Simulation summary

Within r2SCAN+U+rVV10 fit to orders, Monte Carlo, Mn2OI2 (I4/mmm) (transition: Néel) is found to have a Néel temperature T_N from a fit to the energies of magnetic orderings of 201 K. NaPF6 (R-3) (start: r²SCAN) was studied in G0W0 from r2SCAN, where its min. E_g^dir (G0W0, r2SCAN start) equals 13.73 eV and its ΔE_g (direct minus fundamental, G0W0 from r²SCAN) equals 0.08 eV. cuprite (Cu2O) was studied in HSEsol, where its calculated bandgap equals 2.09 eV. Measurements on it find a band gap of 2.1 eV (298 K). Within r2SCAN meta-GGA, Al9Co3Y2 (Cmcm) is found to have an average volume per atom of 15.5 Å³/atom. Measurements on Al9Co3Y2 (Cmcm) find a volume of 15.83 Å³/atom (diffraction). Within r2SCAN+rVV10, MoRbNS2 (Cmcm) is found to have a volumetric mass density of 3.47 g/cm³, an E_compound − E_competing phases of 158 meV atom⁻¹ and an E_coh of 4.34 eV per atom. ScKI3 (P6_3/mmc) was studied in r2SCAN+rVV10, where its volumetric mass density equals 4.07 g/cm³, its E_compound − E_competing phases equals 48 meV atom⁻¹, its E_coh equals 3.29 eV per atom and its total density of states (TDOS) at E_F equals 0.42 per eV per atom. Within MACE-MPA-0+D3(BJ) (machine-learned potential), a 2D form of Sb2SSeTe (P2_1/m) (number of layers: 1) is found to have an energy of cleavage of 0.38 J m⁻². KPtAs (P63/mcm) was studied in r2SCAN meta-GGA, where its average volume per atom equals 25.5 Å³/atom. Within DD-r2SCANH with spin-orbit coupling, rhombohedral perovskite NbKO3 is found to have a DD-r2SCANH minimum direct gap minus fundamental gap of 0.91 eV. Within GGA-PBE, GeWO5 (I4mm) (at 8 GPa) is found to have a calculated bandgap of 1.92 eV. Within r2SCAN+U, Fe2Na7O2F9 (C2/m) is found to have a calculated E_g (direct) of 2.56 eV. Be2ZnCl6 (Ccce) was studied in r2SCAN+rVV10, where its minimum optical vibrational frequency equals 40 cm^-1, its highest zone-centre vibrational frequency including the LO shift equals 655 cm^-1, its total width of the hyperbolic bands equals 211 cm^-1 and its lowest polar phonon frequency equals 93 cm^-1. Within HSE06 hybrid DFT, NbBr4 (C2/m) is found to have a calculated E_g (direct) of 1.86 eV. Ir5Zn2AlB2 (P4/mbm) was studied in a learned potential, quasi-harmonic to first order, on a structure that the potential relaxed and DFT didn't, where its direction-averaged linear CTE at 300 K (MLIP) equals 8.7 10⁻⁶/K, its mean linear thermal expansion coefficient from 300 to 1000 K predicted by a machine-learning potential equals 9.4 10⁻⁶/K, its average Grüneisen parameter at 300 K from a machine-learning potential equals 2.23, its α_V K_T (300 K, ML potential) equals 6.45 MPa/K, its a-axis CTE at 300 K (MLIP) equals 9.6 10⁻⁶/K and its coefficient of thermal expansion in the b direction at 300 K calculated with a machine learning interatomic potential equals 9.6 10⁻⁶/K. Li2TaNbO6 (R3) (-1.2% uniaxial strain along [11-20]) was studied in GGA-PBEsol, where its m_h* (harmonic average over directions) equals 1.971 mₑ, its ΔE vs. the undeformed cell equals 1.009 meV atom⁻¹ and its applied uniaxial stress (σ > 0 for tension) equals -2.256 GPa. γ-Sn3N4 was studied in GGA-PBE, where its shear modulus G equals 94 GPa and its elastic modulus (E) equals 236 GPa. Measurements on Sn3N4 (Fd-3m) find a shear modulus of 64 GPa (γ, spinel, nanoindentation).